## Y2Pd3Cu2 [C2/m]
DFT-r2SCAN results
partial DOS of Y 4d states at EF per eV and Y atom: 0.56
partial DOS of Pd 4d states at EF per eV and Pd atom: 0.18
partial DOS of Cu 3d states at EF per eV and Cu atom: 0.091

## Pd12Cu5Au [C2/m]
DFT-r2SCAN results
partial DOS of Pd 4d states at EF per eV and Pd atom: 1.30
partial DOS of Cu 3d states at EF per eV and Cu atom: 0.40
partial DOS of Au 5d states at EF per eV and Au atom: 0.53

## CaYGa [Cmcm]
DFT-r2SCAN results
principal EFG component Vzz at the Ga site: -3.85 ×10²¹ V/m²
EFG asymmetry parameter η at the Ga site: 0.07
magnitude of the Ga quadrupole coupling constant: 15.9 MHz
highest Ga NQR frequency: 7.97 MHz

## MnTl2SnPo4 [I-42m]
r2SCAN+rVV10 shifted to the HSE06 gap results
n(E ⊥ c) at 589 nm: 4.08
RI at 589 nm (along c): 4.16

## Pt8In2P [Cmmm], Cd_In defect, substitution level 1/6
DFT-PBEsol results
substitutional energy: 0.76 eV

## AgAuSn6 [R-3]
DFT-r2SCAN results
mean net atomic charge of Ag from Bader analysis: -0.39 e
mean net atomic charge of Au from Bader analysis: -0.88 e
mean net atomic charge of Sn from Bader analysis: 0.21 e

## CsPbSn [P4/nmm]
DFT-r2SCAN results
volume per atom: 42.3 A^3/atom

## ErAu3Al7 [R-3c]
DFT-r2SCAN results
unscreened Drude plasma energy: 3.61 eV
lowest of the three principal unscreened plasma energies: 2.39 eV
energy of the lowest plasmon mode: 15.68 eV
solar absorptance αs (opaque): 43 %
T_vis of a 10 nm film: 14 %
width of the hyperbolic frequency range: 0.00 eV

## CaAgZnSi2 [I-4m2], -1.5% biaxial strain in the (001) plane
DFT (LDA) results
electronic DOS in a window of about ±0.2 eV centered on the Fermi energy: 0.189 states/eV per atom
energy relative to the unstrained structure: 4.162 meV/atom
⟨σ∥⟩ (tension positive): -2.490 GPa

## PSeO [I4/mmm]
PBEsol+D3(BJ) results
formation energy from the elements: -0.28 eV atom⁻¹

## L12 CrPt3
DFT-r2SCAN results
electronic DOS in a window of about ±0.4 eV centered on the Fermi energy: 1.089 states/eV per atom
electron spin polarization in an energy window around EF: 50.86 %
maximum site-projected spin moment: 3.170 μ_B
experimental value: ordered moment 2.88 μB (for Cr, polarized neutron diffraction)

## Co7NiSi16 [Fm-3m], at 600 K
DFT-r2SCAN results
50% quantile of the κL-weighted phonon frequency distribution: 112 cm^-1
90% quantile of the κL-weighted phonon frequency distribution: 268 cm^-1

## alpha-Ge, C_Ge–In_Ge pair
DFT-HSE06 results
complex binding energy (positive if bound) for p-type limit, EF = Ev: 0.61 eV
complex binding energy (positive if bound) for EF = Ev + Eg/2: 0.61 eV
complex binding energy (positive if bound) for n-type limit, EF = Ec: 0.61 eV
complex binding energy (positive if bound) for neutral pair from neutral constituents: 0.61 eV

## Ni5ZnS [P4/mmm]
DFT-r2SCAN results
mean net atomic charge of Ni from Bader analysis: 0.07 e
mean net atomic charge of Zn from Bader analysis: 0.33 e
mean net atomic charge of S from Bader analysis: -0.71 e

## MnFePt6 [P4/mmm]
DFT-r2SCAN results
calculated band-gap energy (incl. SOC): 0.00 eV

## BaAs3 [C2/m], (100) slab, As-terminated, with 2 As beneath
r2SCAN+rVV10 results
work function φ: 4.13 eV

## Ca2LaInN [P4/mmm]
r2SCAN+rVV10 results
principal EFG component Vzz at the Ca site: -6.85 ×10²¹ V/m²
EFG asymmetry parameter η at the Ca site: 0.14
magnitude of the Ca quadrupole coupling constant: 6.76 MHz
highest Ca NQR frequency: 1.45 MHz
principal EFG component Vzz at the La site: -31.5 ×10²¹ V/m²
EFG asymmetry parameter η at the La site: 0.00

## CsCuS4 [P212121]
r2SCAN+rVV10 results
effective hole mass parallel to a: 2.5 m_e
hole effective mass along [010]: 13 m_e
c-axis hole mass mh,c: 49 m_e

## TaV2C2 [P63/mmc]
DFT-PBEsol results
formation energy from the elements: -0.41 eV atom⁻¹

## Mg2Ir5SiB2 [P4/mbm]
DFT-r2SCAN results
bulk modulus K: 259 GPa

## TiFe4Ga3 [Pmmm]
DFT-r2SCAN results
remark: metallic, and in good metals electrons carry most of the heat
K/G: 2.36
speed of longitudinal sound waves: 5.18 km s⁻¹
S-wave velocity VS: 2.69 km s⁻¹
average speed of sound: 3.01 km s⁻¹
characteristic Debye temperature Θ: 378 K
glass limit of κ_lat: 1.0 W m-1 K-1

## SrLaZn2Si2 [P-3m1], +0.75% biaxial strain in the (0001) plane
DFT-PBEsol results
volume per atom: 22.6 A^3/atom

## V2CSe [P63/mmc]
DFT-r2SCAN results
Re(ε) at 633 nm: -0.93
optical dielectric constant (imaginary part, 633 nm): 12

## K2Mn3S4 [P2/c], for T = 300 K
DFT-r2SCAN results
50% quantile of the κL-weighted phonon frequency distribution: 44 cm^-1
90% quantile of the κL-weighted phonon frequency distribution: 139 cm^-1

## ordered Hg0.25Cd0.75Se2 [R-3], temperature: 600, bands: hse06, carriers: electrons, doping: 19
strained cells' stresses (r2SCAN+rVV10) results
longitudinal elastic stiffness given to AMSET: 84 GPa

## AsSe2 [C2], Sb_Se defect, direct coordinates 0.03 0.28 0.93, Wyckoff symbol 4c
r2SCAN+rVV10 with HSE06 band edges results
trap level Et − Ev (+/0): 0.45 eV
donor ionization energy (+/0): 1.32 eV
acceptor ionization energy (0/−): 0.69 eV
trap depth Ec − Et (0/−): 1.08 eV

## Ta2PdAl3 [P63/mmc]
DFT-PBEsol results
volume per atom: 15.2 A^3/atom

## Tl2B4O5(OH)4·H2O [P-1]
DFT-r2SCAN results
mean net atomic charge of Tl from Bader analysis: 0.84 e
mean net atomic charge of H from Bader analysis: 0.62 e
mean net atomic charge of B from Bader analysis: 2.42 e
mean net atomic charge of O from Bader analysis: -1.51 e

## C5H6N2O5 [P-1]
r2SCAN+rVV10 results
rigidity modulus: 10.1 GPa
Young's modulus of elasticity: 26.4 GPa
Poisson ratio: 0.30
density ρ: 1.83 g cm⁻³
inverse volume compressibility: 15.1 GPa
universal elastic anisotropy index: 11

## Ni2PdSi4 [R-3m]
DFT-r2SCAN results
principal EFG component Vzz at the Ni site: 0.30 ×10²¹ V/m²
EFG asymmetry parameter η at the Ni site: 0.00
magnitude of the Ni quadrupole coupling constant: 1.16 MHz
highest Ni NQR frequency: 0.579 MHz
principal EFG component Vzz at the Pd site: -12.0 ×10²¹ V/m²
EFG asymmetry parameter η at the Pd site: 0.00

## AgNiF6 [R-3]
r2SCAN+U results
site-projected magnetic moment of Ag: 0.74 μ_B

## Hf5RuRh4, (110) thin film, approximately 9 Å thick, with Ni on the outermost Rh sites
DFT-HSE06 results
electronic DOS in a window of about ±0.2 eV centered on the Fermi energy: 0.663 states/eV per atom